formula & symmetry & system & measured & theory & remark & result \\
\hline
monoclinic potassium ditungstate & No. 14 & - & - & DFT (r2SCAN) & - & principal component of the electric field gradient at the potassium site -1.76 ×10²¹ V/m²; K quadrupolar asymmetry parameter η_Q 0.62; K quadrupolar coupling magnitude 2.57 MHz; highest nuclear quadrupole resonance frequency of potassium 1.36 MHz; principal component of the electric field gradient at the tungsten site -20.1 ×10²¹ V/m²; W quadrupolar asymmetry parameter η_Q 0.63 \\
K3Ca2SbO6 & C2/m & - & - & DFT (r2SCAN) & - & mean Bader effective charge Q_B of K 0.81 e; mean Bader effective charge Q_B of Ca 1.56 e; mean Bader effective charge Q_B of Sb 2.92 e; mean Bader effective charge Q_B of O -1.41 e \\
Ag2GaBO4 & I-4 & - & - & HSE06 with spin-orbit coupling where it matters, at 300 K & - & HSE06 density-of-states hole mass m_dh 8.23 m_e \\
delafossite CuInO2 & R-3m & +3.6% shear strain between [11-20] and [1-100] & - & DFT (r2SCAN) & - & wavenumber of the lowest-lying optical phonon at the Brillouin zone centre (negative if imaginary) 126.9 cm⁻¹ \\
orthorhombic CaLaNi2Ge4 & No. 38 & - & - & DFT (r2SCAN) & - & reflection dip wavelength λ_dip 440 nm; reflectivity at the dip 40 % \\
Na2Cu2S3 & C2/m & - & - & DFT (r2SCAN) & - & unscreened free-carrier plasma energy ħω_p 1.94 eV; lowest principal unscreened plasma frequency 1.12 eV; lowest plasmon energy 1.76 eV; extent of the optically clear region above the plasmon energy 0.00 eV; α_s (opaque sample) 74 %; fraction of daylight transmitted by a 10-nm-thick film 75 % \\
BiMgO(PO4) & P21/c & - & - & hybrid DFT (HSE06) & - & theoretical E_gap 5.36 eV \\
V4AlC3 MAX phase & - & - & - & DFT (r2SCAN) & - & ρ × λ (worst axis) 45.1 ×10⁻¹⁶ Ω m² \\
tetragonal arsenic(V) oxide & No. 92 & - & - & r²SCAN with HSE06 band edges & only lower bounds & p-type pinning level above the valence band edge 1.54 eV; n-type doping limit below the CBM -1.01 eV \\
monoclinic MoS2Br12 & No. 12 & - & - & hybrid DFT (HSE06) & - & maximum absolute local magnetic moment on Mo (atomic-sphere integration) 1.48 μB \\
orthorhombic Fe6AlGe & No. 65 & - & - & DFT (r2SCAN) & - & net magnetization 1.78 T; spin polarization ratio at the Fermi level 19 % \\
monoclinic Ti8TaW11N20 & No. 6 & - & - & DFT (r2SCAN) & - & shear modulus 254 GPa; Young's modulus 617 GPa \\
tetragonal germanium & No. 136 & neutral single vacancy (V_Ge) (site 1 of 2), 48 atoms per supercell & - & r²SCAN0 & doubtful: the k-mesh, or the interpolation on it, may be too coarse & net magnetic moment of the simulation cell (spin only) 0.000 μB; largest atomic spin magnetic moment 0.000 μB \\
orthorhombic Pt5Cu2Au & No. 55 & - & - & DFT (r2SCAN) & - & interband contribution to ε_2 at 0.5 eV 152; interband contribution to ε_2 at 0.75 eV 93; interband contribution to ε_2 at 1 eV 54; interband contribution to ε_2 at 1.25 eV 35; interband contribution to ε_2 at 1.5 eV 28; interband contribution to ε_2 at 2 eV 21 \\
orthorhombic Au6CdAg & No. 65 & - & - & DFT-PBEsol & - & wavenumber of the lowest-lying optical phonon at the Brillouin zone centre (negative if imaginary) 55.17 cm⁻¹ \\
HfTa5Mn4 & P4/mmm & - & - & DFT (r2SCAN) & - & Re ε_r at 633 nm wavelength 12; imaginary part of the dielectric function at 633 nm 32 \\
fcc rhodium metal & - & (110) biaxial strain, ε = -1% & unstrained Rh (Fm-3m): volume = 13.75 Å³/atom (diffraction) & DFT-PBEsol & - & volume 13.3 Å3/atom \\
CuSn2 & Pnma & - & - & DFT (r2SCAN) & - & plasma frequency 6.58 eV; RMS Fermi velocity 9.81 ×10⁵ m/s; ρλ 11.8 ×10⁻¹⁶ Ω m²; lowest Drude plasma frequency 6.08 eV; Drude plasma energy (maximum over directions) 7.18 eV; electrical resistivity times electron mean free path (ρ·λ) for transport along the best axis 10.1 ×10⁻¹⁶ Ω m² \\
tetragonal Sc2MnAlC & No. 123 & - & - & DFT (r2SCAN) & - & N(E_F) 0.27 per eV per atom \\
monoclinic PtSe4 & No. 14 & holes in the valence band & - & r²SCAN + SOC & The undoped crystal's own electrons and holes change the coefficient by 10 μV/K or more up to 10²¹ per cm³ at 300 K, up to 10²¹ at 600 K and up to 10²¹ at 900 K, and the second set's often at heavier doping and lower temperature too. Those values, of which some even have their sign reversed, hang on the overlap, and on giving electrons and holes the same relaxation time. r2SCAN can close a real gap. HSE06 gives these bands no gap & thermopower at 900 K for a doping level of 1e+18 cm⁻³ -13 uV/K; thermopower at 900 K for a doping level of 1e+19 cm⁻³ -12 uV/K; thermopower at 900 K for a doping level of 1e+20 cm⁻³ -10 uV/K; thermopower at 900 K for a doping level of 1e+21 cm⁻³ 19 uV/K \\
tetragonal Cs2SrMnI2Br4 & No. 139 & - & - & DFT (LDA) & - & hole effective mass (harmonic mean over directions) 0.945 m_e; largest atomic spin magnetic moment 4.332 μB \\
tetragonal CaRh2GeSi & No. 129 & - & - & DFT (r2SCAN) & - & formation energy from the elements -0.89 eV/atom \\
triclinic KCdGeP2 & No. 2 & - & - & r²SCAN+rVV10 & - & hull distance 0.0 meV atom⁻¹; cohesive energy 3.03 eV/atom; crystallographic density D_x 3.90 g/cm³ \\
monoclinic lead(IV) oxide & No. 12 & - & - & DFT (r2SCAN) & - & mean on-site force constant Φ_ii of Pb 296 N/m; mean on-site force constant Φ_ii of O 159 N/m \\